* Nb2MoGe2 [P4/mbm]: r2SCAN meta-GGA V/N 16 A^3/atom
* BaMgO2 [P3_121, no. 152]: mBEEF V/N 17 A^3/atom
* TiMoTaC3 [P3m1, no. 156]: r2SCAN meta-GGA V/N 11 A^3/atom
* K2LiGaF6 [Fm-3m, no. 225]: rev-vdW-DF2 V/N 13 A^3/atom
* Ta2Nb2CN [P3m1, no. 156], under biaxial strain of +2% in the (0001) plane: PET-MAD-S 1.6 (machine-learned potential) V/N 14 A^3/atom
* La2(SeO3)3 [Pnma, no. 62]: r2SCAN meta-GGA V/N 15 A^3/atom; vs experiment: volume = 15.13 Å³/atom (300 K, diffraction)
* LiSmS2 [R-3m, no. 166]: r2SCAN meta-GGA V/N 21 A^3/atom
* Ba2RhO4 [I4/mmm, no. 139]: r2SCAN meta-GGA V/N 15 A^3/atom
* MnPd15S16 [C2/m, no. 12]: r2SCAN meta-GGA V/N 17 A^3/atom
* TiNb2Al9 [Fmmm], at 10 GPa: DFT-LDA V/N 14 A^3/atom
* C7H9ClN4O2 [P-1, no. 2]: r2SCAN+rVV10 V/N 9 A^3/atom; vs experiment: volume = 9.88 Å³/atom (120 K, diffraction)
* PdCo3 [P63/mmc], spins parallel: r2SCAN meta-GGA V/N 12 A^3/atom
* ZrMn3Zn9 [C2/m, no. 12]: r2SCAN meta-GGA V/N 15 A^3/atom
* NbNi15Si24 [P3m1, no. 156]: r2SCAN meta-GGA V/N 13 A^3/atom
* CaLa2GeN [P4/mmm, no. 123]: TM V/N 24 A^3/atom
* ZrAl2 [P6/mmm, no. 191], -1.5% strain applied along the [1-100] axis: r2SCAN meta-GGA V/N 18 A^3/atom